[r²SCAN] Ag3CuPd2Sn2 (Amm2): volume = 17.0 Å³ per atom
[GGA-PBEsol] V2B (I4/mcm): volume = 10.3 Å³ per atom
[r²SCAN] ordered Sn0.5Ge1.5C (P3m1), under 7.5 GPa: volume = 15.9 Å³ per atom
[r²SCAN] Cu3LiO2 (P2): volume = 12.5 Å³ per atom
[r²SCAN] Cr4Si7Zr4 (I4/mmm): volume = 15.3 Å³ per atom
[r²SCAN+rVV10] CaGa2O4 (Fd-3m): volume = 11.6 Å³ per atom [expt.: CaGa2O4 (P21/c): volume 13.29 Å³/atom (diffraction)]
[r²SCAN] Bi3LuO6 (P1): volume = 15.8 Å³ per atom
[r²SCAN] CrPTi (P-62m): volume = 12.7 Å³ per atom [expt.: volume 12.96 Å³/atom (diffraction)]
[r²SCAN+U] NiO5ZnZr (P-1): volume = 10.3 Å³ per atom
[r²SCAN+rVV10] AgBaBi (P6_3/mmc): volume = 32.7 Å³ per atom [expt.: volume 32.17 Å³/atom (293 K, diffraction)]
[HSE] CoGeIrMn (F-43m), under 3 GPa: volume = 13.1 Å³ per atom
[GGA-PBEsol] Ta5Mo3 (C2/m): volume = 16.7 Å³ per atom
[r²SCAN] Mn7Co (Im-3m): volume = 13.9 Å³ per atom
[r²SCAN] AsPd8 (I4/mmm): volume = 14.9 Å³ per atom
[rev-vdW-DF2] STe3VW (P3m1): volume = 23.3 Å³ per atom
[r²SCAN] Cu2La3Pd6 (Im-3m): volume = 20.0 Å³ per atom